Computed values

Formula; Space group; System; Method; Volume [Å³ per atom]; measured
BaFeSiO4; P21; -; r2SCAN+U; 15.2; -
B2 ZrOs; -; -; RPBE; 17.9; volume = 17.37 Å³/atom (diffraction)
cubic MoMn; Pm-3m, No. 221; -; GGA-PBE; 13.5; -
tetragonal GeSi2; I4_1/amd, No. 141; -; vdW-DF; 22.6; -
tetragonal BeGa2Te4; I-4, No. 82; -; r2SCAN+rVV10; 28.3; -
orthorhombic MgFe(CN)4; Cmmm, No. 65; spin polarization neglected; r²SCAN; 13.0; -
cubic BAs; F-43m; -; MACE-MPA-0 (machine-learned potential); 13.9; volume = 13.63 Å³/atom (diffraction)
trigonal LaCuCdAs2; P3m1, No. 156; -; r²SCAN; 23.3; -